Simulation summary

According to r2SCAN+rVV10, RbInGa2Cl8 [P-3] has a band centre from the valence band top (filled shells, Ga 4s) of -8.65 eV, an electrons per atom (filled shells, Ga 4p) of 1.5, an electrons per atom (filled shells, Cl 3p) of 5.4 and a band centre from the valence band top (filled shells, Cl 3p) of -2.43 eV. According to Meep, on r2SCAN, LiMg2Ga [#225] has a wire-grid extinction ratio at 365 nm of 29.8 dB and a wire-grid transmittance at 365 nm of 81 %. According to r2SCAN and r2SCAN+rVV10, K4BeAs2 [R-3m] has a highest polar longitudinal frequency of 810 cm-1. According to r2SCAN+U, a (010)-oriented surface of iron(III) selenate [#14] (terminated by O (out of Se2O3) over 2 O, O, a half-occupied layer of Se, O, Se2O2 (out of Se2O3), O, 2 O, 2 Fe, O, 2 O, O, 2 Fe, 2 O, O, Se2O3, O, 2 O, O and 2 Se, from the bulk band edges) has a surface ionization energy of 10.07 eV. At the DFT (r2SCAN) level, a (10-10)-oriented surface of Ba2Zn2O2TeSe [#156] (terminated by a half-occupied layer of Zn2O2 over BaSe, from the bulk band edges) shows a surface ionization energy of 4.21 eV. According to hybrid DFT (HSE06), Ga4AlP4Sb [#44] ((001) plane strained biaxially by -3%) has a volume of 21.2 Å³ per atom. At the DFT (r2SCAN) level, a self-trapped hole polaron in Sr2Ge3O8 [#12] shows a trapping energy of 0.87 eV, a level above valence band of 2.28 eV and a distortion energy of 1.41 eV. Measurements on unstrained Mg2Si (Fm-3m) find a volume of 21.22 Å³/atom (diffraction). According to DFT-PBEsol, cubic magnesium silicide (-2.4% strain applied along the [001] axis) has a volume of 20.8 Å³ per atom. According to r2SCAN+rVV10, C7H16N6O3 [#2] has an energy above hull of 155 meV/atom, a cohesive energy of 4.35 eV/atom and a density of 1.48 g/cm³. At the DFT (r2SCAN) level, CuHg2BS4 [#82] shows a field gradient Vzz (S) of 7.83 ×10²¹ V/m², a field gradient's asymmetry (S) of 0.50, a quadrupole coupling size (S) of 13.1 MHz and a highest NQR line (S) of 6.83 MHz. At the DFT (r2SCAN) level, La3AgGa3Ge2 [#189] shows an electrons per atom (filled shells, Ge 4p) of 2.7 and a band centre from the Fermi level (filled shells, Ge 4p) of -2.27 eV. At the hybrid DFT (HSE06) level, NiMn2I6 [#12] shows a computed band gap of 2.26 eV.